First-principles data

## cadmium telluride (110) [F-43m]/copper niobium selenide (110) [P-43m] heterointerface
r²SCAN+rVV10 with HSE06 band edges results
VBO (CdTe − Cu3NbSe4): 0.143 eV
CBO (CdTe − Cu3NbSe4): -0.714 eV

## ZrTi2Se6 (C2/m, monoclinic), sheet, 1 layer thick
r²SCAN+D3(BJ)-ATM results
cleavage energy: 0.28 J/m^2

## C13H7CdNO5 (P-1, triclinic)
r²SCAN+rVV10 results
principal EFG component Vzz at the N site: -4.73 ×10²¹ V/m²
(Vxx − Vyy)/Vzz at the N site: 0.21
magnitude of the N quadrupole coupling constant: 2.34 MHz
highest nuclear quadrupole resonance frequency of nitrogen: 1.88 MHz
principal EFG component Vzz at the Cd site: -4.75 ×10²¹ V/m²
(Vxx − Vyy)/Vzz at the Cd site: 0.67

## tetragonal Heusler Rh2CoSb
r²SCAN with spin–orbit coupling results
magnetic polarization J (spin only): 0.44 T
observed: saturation moment per atom = 0.65 μB (tetragonal D0_22 Heusler, single crystal, 2 K, magnetometry)